According to r²SCAN+D3(BJ)-ATM, Cd12Hg4PS15 [Imm2] (remark: doubtful) has a largest spin moment on one atom of 0.130 μB.

According to HSE12s, MnTiF<sub>6</sub> (manganese hexafluorotitanate) [P-1, triclinic] has a largest spin moment on one atom of 4.472 μB.

At the PBEsol+SOC level, MgCd2CuO4 [Cmmm] shows a largest spin moment on one atom of 0.534 μB and a largest orbital moment on one atom, in size of 0.030 μB.

At the HSE level, Si<sub>Ge</sub> in Mn<sub>2</sub>FeGeN [I4/mcm, tetragonal] (1 of 8 replaced) shows a largest spin moment on one atom of 2.808 μB.

According to MS-PBEl, VRhPd<sub>6</sub> [P4/mmm, tetragonal] (remark: doubtful: the cells may be in different spin or electronic states, so their differences needn't come from the stated change) has a largest spin moment on one atom of 1.568 μB.

According to r²SCAN+D3(BJ), Ba2LaO6Ru [R-3] (remark: not the ground state) has a largest spin moment on one atom of 1.820 μB. As measured, Ba2LaO6Ru (P-1) has an ordered moment of 1.96 μB (powder, for Ru, neutron diffraction).

According to vdW-DF-C09, a neutral H vacancy in SrH2S2 [P-3m1] (45-atom cell) (remark: doubtful: differences from other cells or methods may come from unequal k-meshes, smearings or other settings) has a largest spin moment on one atom of 0.710 μB.

At the BLYP+U+SOC level, AmI<sub>3</sub> (americium triiodide) [P6<sub>3</sub>/m, hexagonal] shows a largest spin moment on one atom of 5.646 μB and a largest orbital moment on one atom, in size of 2.278 μB.

According to mBJ, CsK<sub>2</sub>RhO<sub>2</sub> [I4/mmm, tetragonal] has a largest spin moment on one atom of 1.435 μB.

At the HSE level, Zn<sub>2</sub>NiO<sub>3</sub> [P-3m1, trigonal] shows a largest spin moment on one atom of 1.696 μB.

According to TASK, BaCoF6 [R-3m] has a largest spin moment on one atom of 3.545 μB.

According to GGA-PBEsol, Rb<sub>4</sub>IrO<sub>4</sub>(100) surface [I4/m, tetragonal] (d<sub>slab</sub> = 4.1 Å) (remark: not the ground state) has a largest spin moment on one atom of 1.150 μB.

At the vdW-DF2 level, Cs2LiCrH6 [P-3m1] (spins alternating (10-10) planes) shows a largest spin moment on one atom of 2.671 μB.

At the AM05 level, Ca<sub>2</sub>NiN<sub>2</sub> [I4/mmm, tetragonal] ([001], [110] shear strain component = +3.6%) shows a largest spin moment on one atom of 0.935 μB.

According to M06-SX, ZrVSe<sub>2</sub>Te<sub>2</sub> [P2/m, monoclinic] has a largest spin moment on one atom of 1.988 μB.

According to optB88-vdW+U+SOC, Pr2AlNiO6 [R-3] has a largest spin moment on one atom of 1.860 μB and a largest orbital moment on one atom, in size of 0.415 μB.

According to vdW-DF2, CuS2O7 [P-1] (on the lattice of CdS2O7) has a largest spin moment on one atom of 0.657 μB.

According to GGA-PBEsol, Rb4MoS4 [P-43m] (+1.2% shear strain between [110] and [001]) has a largest spin moment on one atom of 1.339 μB, an energy relative to the unstrained cell of 0.087 meV/atom and a shear stress of 0.082 GPa.

At the mBEEF level, Eu<sub>2</sub>Li<sub>2</sub>Te<sub>2</sub>HF [P2<sub>1</sub>/m, monoclinic] (2/2 SL) shows a largest spin moment on one atom of 6.754 μB.

At the HSE level, Sr3Cr2O8 [R-3m] (+1.5% uniaxial strain along [0001]) shows a largest spin moment on one atom of 1.130 μB.

At the PBEsol+SOC level, CsGdS2 [P63/mmc] (remark: doubtful) shows a largest spin moment on one atom of 6.734 μB and a largest orbital moment on one atom, in size of 0.032 μB.

According to r²SCAN, SrNi<sub>2</sub>F<sub>8</sub> [I422, tetragonal] has a largest spin moment on one atom of 1.000 μB.

At the LAK level, AcMnTeO<sub>6</sub> [P-31m, trigonal] (remark: not the ground state) shows a largest spin moment on one atom of 2.991 μB.

At the LDA+U+SOC level, 1T-Li<sub>2</sub>NiO<sub>2</sub> shows a largest spin moment on one atom of 1.677 μB and a largest orbital moment on one atom, in size of 0.222 μB.